Simulation summary

## Ti3VAl2C2 in No. 156
r²SCAN results
V/N: 13.3 A^3/atom

## AgMnInS3 in P1, -1% biaxial strain in the (001) plane
HSE results
V/N: 23.7 A^3/atom

## magnesium orthogermanate in No. 74, P = 8 GPa
MACE-MPA-0 (machine-learned potential) results
V/N: 10.2 A^3/atom
measured: Mg2GeO4 (Fd-3m) at ambient pressure: volume = 10.01 Å³/atom (diffraction)

## L12 PdCu3 in Pm-3m
GGA-PBEsol results
V/N: 12.2 A^3/atom
measured: volume = 12.56 Å³/atom (diffraction)

## SrPtBi3 in No. 31
r2SCAN+rVV10 results
V/N: 29.8 A^3/atom

## Zn6STe5 in No. 156, (10-10) biaxial strain, ε = -3%
r²SCAN results
V/N: 26.1 A^3/atom

## SrLaI2Br2 in No. 15
r2SCAN+rVV10 results
V/N: 34.9 A^3/atom

## TiMnCu4Zn2 in No. 123
r²SCAN results
V/N: 13.0 A^3/atom

## Ca4Ga5As in No. 6
r²SCAN results
V/N: 22.7 A^3/atom

## Th4Sb3N4 in No. 38
r²SCAN results
V/N: 23.2 A^3/atom

## half-Heusler HfNiSi
r²SCAN results
V/N: 15.9 A^3/atom

## H3B3O6 in No. 62
r2SCAN+rVV10 results
V/N: 9.3 A^3/atom
measured: volume = 10.17 Å³/atom (diffraction)

## Sc2NiRuGa2 in No. 51, (2,2) superlattice
r²SCAN results
V/N: 15.7 A^3/atom

## KCuSc2S4 in No. 160
r2SCAN+rVV10 results
V/N: 20.2 A^3/atom

## hexagonal lutetium trihydride
r²SCAN results
V/N: 8.6 A^3/atom

## Ca5Pb4Al in No. 123, P = 1 GPa
r²SCAN results
V/N: 28.2 A^3/atom

## Ca2FeTaO6 in No. 123
MACE-MPA-0 (machine-learned potential) results
V/N: 12.6 A^3/atom

## LaTiNi2Ge2 in No. 164, (0001) biaxial strain, ε = +1%
GGA-PBEsol results
V/N: 17.1 A^3/atom

## In2S in P-3m1
GGA-PBEsol results
V/N: 27.3 A^3/atom

## C10H6F6N2O2 in No. 2, P = 6 GPa
MACE-MPA-0+D3(BJ) (machine-learned potential) results
V/N: 8.4 A^3/atom
measured: C10H6F6N2O2 (P-1) at ambient pressure: volume = 10.64 Å³/atom (294 K, diffraction)

## PbFBr in No. 129
HSE results
V/N: 23.2 A^3/atom
measured: volume = 22.10 Å³/atom (diffraction)

## ZrTaSn in No. 129
GGA-PBEsol results
V/N: 20.6 A^3/atom

## SbN9 in No. 148
PET-OMAD-S+D3(BJ) (machine-learned potential) results
V/N: 13.4 A^3/atom

## AlInN2 in No. 115, +2% [100] uniaxial strain
GGA-PBEsol results
V/N: 12.9 A^3/atom

## Ba3CaW2O6F8 in No. 1
GGA-PBEsol results
V/N: 14.7 A^3/atom

## SiGe in No. 186
PET-MAD-S 1.6 (machine-learned potential) results
V/N: 21.4 A^3/atom

## La2Rh4P3 in No. 119
r²SCAN results
V/N: 17.9 A^3/atom

## beta-germanium nitride
optB86b-vdW results
V/N: 12.5 A^3/atom

## Cd2HgSSe2 in No. 164
DFT-LDA results
V/N: 20.9 A^3/atom

## Ta4W2TiAl in No. 123, (2,2) superlattice
PET-OMat-S (machine-learned potential) results
V/N: 17.2 A^3/atom

## SrC3 in No. 12
r2SCAN+rVV10 results
V/N: 15.6 A^3/atom

## In5BN5Sb in No. 8
GGA-PBEsol results
remark: doubtful: the cells may differ in a second way, such as a distortion that only some of them made, so their differences needn't come from the stated change
V/N: 15.8 A^3/atom